DFT results

[sX-LDA] NaBaOH [P4/nmm, #129]: calculated smallest direct gap = 2.675 eV
[DFT-HSE06] CdHg2STe2 (100) surface [Imm2, #44], d_slab = 6.7 Å: calculated smallest direct gap = 1.266 eV
[HSE12] 1T-stannic selenide: calculated smallest direct gap = 2.105 eV [experimental value: smallest direct gap = 1.62 eV (CdI2 type, single crystal, 300 K, forbidden direct transitions, optical absorption edge)]
[r2SCAN+D3(BJ)-ATM] ZnAlNO [Pca21], (100) surface, 8.2 Å film: calculated smallest direct gap = 2.342 eV
[MS0] titanium disulphide (TiS2) [R3m, #160]: calculated smallest direct gap = 1.160 eV
[LAK] MgLuNO [P4/mmm, #123], keeping the MgScNO lattice: calculated smallest direct gap = 1.114 eV
[DFT-r2SCAN] orthorhombic CZGeS, uniaxial strain ∥ [010]: +1.6%, transverse dimensions constant: calculated smallest direct gap = 0.861 eV [experimental value: unstrained Cu2ZnGeS4 (Pmn21): smallest direct gap = 2.38 eV (300 K, electrolyte electroreflectance)]
[evGW0@r2SCAN] gamma-indium(II) selenide [R3m, #160], biaxial ε∥ = +2.4%, (10-10) plane: calculated smallest direct gap = 1.472 eV [experimental value: unstrained InSe (rhombohedral, R3m): smallest direct gap = 1.35 eV]
[optB88-vdW] In3Ga4P6As [Cm, #8], biaxial ε∥ = -1.5%, (100) plane: calculated smallest direct gap = 1.024 eV
[PBE0] yttrium gallium aluminum nitride (YGaAl3N5) [Imm2, #44], biaxial ε∥ = +0.5%, (100) plane: calculated smallest direct gap = 3.985 eV
[DFT-HSE06] GeBiSbTe4 [Cm], -3.6% biaxial strain in the (100) plane: calculated smallest direct gap = 0.166 eV [experimental value: unstrained GeBiSbTe4 (trigonal, R-3m): band gap = 0.2 eV]
[SCAN] hafnium(IV) chloride (HfCl4) [P2/c, #13], under biaxial strain of +2% in the (001) plane, other dimensions fixed: calculated smallest direct gap = 4.408 eV
[DFT-PBEsol] yttrium lutetium oxide (YLu3O8) [Cm, #8]: calculated smallest direct gap = 3.712 eV
[DFT-PBEsol] K2HfBrI5 [I4mm]: calculated smallest direct gap = 1.869 eV
[WC] Ca3Mg6Sb2PAs3 [P31m, #157]: calculated smallest direct gap = 1.361 eV
[mBJ] KCO2H [Cmcm], +2% biaxial strain in the (100) plane: calculated smallest direct gap = 6.846 eV